Simulation summary

Formula & Symmetry & Case & Theory & Remark & Result & lab value \\
\hline
beryllium-doped GaP containing 38 mol% GaAs, with a dopant concentration of 10^19.3 cm⁻³, after growth in 10^−1 bar of hydrogen at 1000 °C and anion share 0.5 followed by annealing at 550 °C & - & - & r2SCAN & - & log10 of the holes per cm³ 19.30; acceptor level 0.0320 eV; supersaturation -0.655 eV & - \\
LaPt$_{3}$Si & P4mm & - & r2SCAN & - & density 13.33 g/cm³; cohesive energy 6.30 eV/atom; states at Fermi level 0.62 per eV per atom & - \\
hexagonal close-packed Ir & - & - & PBE & - & volume 14 Å³ per atom & Ir (Fm-3m): volume = 14.15 Å³/atom (diffraction) \\
BiBr3 & P63/m & - & r2SCAN+D4 & - & density 5.44 g/cm³; energy above competing phases 55 meV/atom & BiBr3 (P21/c): density = 5720 kg/m³ (298 K) \\
Ba1 O4 Rb1 Ru1 & P4/nmm, No. 129 & - & r2SCAN & - & formation energy -1.9 eV per atom & - \\
Fe$_{4}$Ni$_{5}$Ge$_{3}$ & P4/mmm & - & r2SCAN & - & shear modulus 66 GPa; Young's modulus 177 GPa & - \\
PH$_{4}$Cl & P6$_{3}$mc & - & r2SCAN+D4 & - & density 1.30 g/cm³ & - \\
BaAuTeCl & P4/nmm & - & HSE06 & - & calculated least direct gap 0.51 eV & - \\
RbNaPb$_{2}$Te$_{3}$ & R3m & - & r2SCAN & - & density 5.81 g/cm³; energy above competing phases 56 meV/atom; cohesive energy 2.79 eV/atom & - \\
wurtzite CdS & P63mc & +1% biaxial strain in the (0001) plane & MS2 & - & volume 26 Å³ per atom & unstrained CdS (P63mc): volume = 25.12 Å³/atom (diffraction) \\
Cs3Sn2I9 & P3m1 & - & HSE06 & - & calculated least direct gap 0.40 eV & - \\
TiV$_{2}$Mo$_{3}$B$_{4}$ & Amm2 & - & r2SCAN & - & bulk modulus 285 GPa & - \\
Mn$_{2}$NiCuSb$_{2}$ & P$\bar{4}$m2 & - & PBE & - & magnetic moment 1.4 μB per atom & - \\
Tb$_{2}$TiN$_{2}$S$_{2}$ & Cmce & - & PBEsol & - & density 6.94 g/cm³ & - \\
Al$_{3}$InN$_{4}$ & Cm & - & PBE & - & energy of mixing from InN and AlN in the P63mc structure 83.36 meV/atom & - \\
MnHfF6 & R-3 & - & r2SCAN & - & volume 16 Å³ per atom & - \\
MgZr2O5 & Cmcm & - & PBEsol & - & electron effective mass 1.46 electron masses & - \\
Ga$_{2}$AlNAs$_{2}$ & I$\bar{4}$m2 & - & r2SCAN & - & formation energy -0.3 eV per atom & - \\
CsCo2P2 & I4/mmm & - & r2SCAN & - & volume 20 Å³ per atom & - \\
T2-MgAl$_{2}$C$_{2}$ & - & +1.6% biaxial strain in the (11-20) plane & GW (G0W0@PBE) & - & calculated band gap 2.3 eV & - \\
Bi$_{2}$Te$_{3}$ & C2/m & - & r2SCAN+D4, at 0 K, by one route & - & spontaneous polarisation 0.0 μC/cm² & - \\
Li$_{2}$SnS$_{3}$ & C2/m & - & PBE & - & magnetic moment 0.0 μB per atom & - \\
Sr2CrRuO6 & P4/mmm & - & r2SCAN+U & - & density 5.97 g/cm³; energy above competing phases 28 meV/atom & - \\
SrCaPb & Pnma & - & HSE06 & - & volume 36 Å³ per atom & volume = 35.84 Å³/atom (diffraction) \\
SnGe$_{2}$W$_{3}$O$_{15}$ & Cm & - & SevenNet-l3i5 (machine-learned potential) & doubtful: the cell and its end members may not have kept one structure & energy of mixing from SnWO5 and GeWO5 in the Cm structure 0.390 meV/atom & - \\
LuHfN$_{2}$Br & R$\bar{3}$m & - & r2SCAN+rVV10 & - & volume 18 Å³ per atom & - \\
VS$_{2}$ & - & isolated sheet & PBE+D3(BJ) & - & density of states within about 0.2 eV of the Fermi level 0.596 states/eV per atom; spin polarisation near the Fermi level -2.57 %; largest spin moment on one atom 0.381 μB & - \\
2H-MoSSe & - & +2% biaxial strain in the (0001) plane & rev-vdW-DF2 & - & lowest optical phonon at the zone centre (negative if imaginary) 27.12 cm⁻¹; mean lattice thermal conductivity at 300 K 36.50 W/(m K); lattice thermal conductivity across the c axis at 300 K 52.98 W/(m K); lattice thermal conductivity along the c axis at 300 K 3.538 W/(m K); mean lattice thermal conductivity at 300 K with a single isotope of each element 41.00 W/(m K) & - \\
Ca$_{2}$Y$_{2}$S$_{5}$ & Amm2 & - & r2SCAN+rVV10 & - & volume 24 Å³ per atom & - \\
Tl$_{2}$Zn$_{3}$SeS$_{4}$ & R3m & - & r2SCAN+rVV10 & - & density 6.10 g/cm³; energy above competing phases 48 meV/atom; cohesive energy 3.15 eV/atom & - \\
Nb3N4 & Amm2 & - & PBEsol & - & volume 10 Å³ per atom & - \\
KI$_{5}$O$_{13}$ & P1 & - & r2SCAN+rVV10 & - & volume 16 Å³ per atom & - \\